DFT results

orthorhombic Co5Al (#65) / r2SCAN+SOC / spin magnetization 1.42 T
Ba7Fe6S14 (C2/c) / r2SCAN+rVV10 / electron DOS effective mass 7.0 m₀ / effective DOS Nc (T = 300 K) 4.6e+20 cm^-3 / gap to the next-higher conduction band in the same spin channel 0.02 eV / m*_DOS,h 11 m₀ / effective DOS Nv (T = 300 K) 8.7e+20 cm^-3 / splitting between the top valence band and the next same-spin band 0.01 eV
wurtzite gallium mononitride (#186) / QSGW with the vertex / bandgap Eg (QSGW + vertex) 3.84 eV / minimum direct band gap from QSGW with vertex corrections 3.84 eV; vs expt.: band gap 3.34 eV, band gap 3.4 eV (wurtzite, optical)
monoclinic Ca5Co2N6 (#15) / DFT-r2SCAN / total magnetic moment per atom 0.00 μ_B/atom
tetragonal Y2Pt2Sn(1 0 0) slab (#127), 11.4 Å film / DFT-PBEsol / work function Φ 3.19 eV
cubic Gd7Rh17 (#215) / DFT-r2SCAN / ΔEf -0.63 eV atom⁻¹
CsAuPSe2S (C2/m) / r2SCAN+rVV10 / dNN(P–S) 1.98 angstrom / dNN(P–Se) 2.24 angstrom / dNN(Au–Se) 2.41 angstrom / dNN(Cs–S) 3.56 angstrom
monoclinic Ni7Pt5 (#3) / DFT-r2SCAN / elastic stiffness constant C44 62.1 GPa / elastic stiffness constant C55 87.3 GPa / elastic stiffness constant C66 89.6 GPa / elastic stiffness constant C15 16.8 GPa / elastic stiffness constant C25 -33.3 GPa / elastic stiffness constant C35 -0.6 GPa
tetragonal Fe2NiPt (#139) / DFT-r2SCAN / total magnetic moment per atom 1.77 μ_B/atom
rhombohedral ZnMnTe2 (#160) / r2SCAN+rVV10 / calculated band gap Eg 1.71 eV; vs expt.: ZnMnTe2 (alloy, F-43m): optical gap 2.0 eV (UV-vis-NIR absorption edge)
orthorhombic VCoNiPt (#47) / DFT-r2SCAN / volume 12.4 Å^3/atom
baddeleyite-type hafnium(IV) oxide, La_Hf–V_O / DFT-HSE06 / trap level Et − Ev (2+/+) 0.16 eV / trap depth Ec − Et (2+/+) 5.53 eV / trap level Et − Ev (+/0) 3.94 eV / trap depth Ec − Et (+/0) 1.75 eV / trap level Et − Ev (0/-) 4.59 eV / trap depth Ec − Et (0/-) 1.10 eV
monoclinic Na3Fe2O6 (#5) / r2SCAN+U shifted to the HSE06 gap / long-wavelength refractive index 2.42 / high-frequency dielectric constant 5.87 / n(589 nm) 2.78 / optical anisotropy Δn in the long-wavelength limit 0.507 / birefringence Δn at 589 nm 1.042 / threshold energy for direct absorption of 1 per micrometer 1.88 eV
hexagonal Lu2TlC (#194) / DFT-r2SCAN / volume 21.0 Å^3/atom
orthorhombic Ni4B3, at 6 GPa / PET-OMAD-S (machine-learned potential) / volume 8.0 Å^3/atom; vs expt.: Ni4B3 (Pnma) at ambient pressure: volume 8.36 Å³/atom (diffraction)
rock-salt NaCl / rev-vdW-DF2 / volume 22.0 Å^3/atom; vs expt.: volume 21.99 Å³/atom (293 K, diffraction)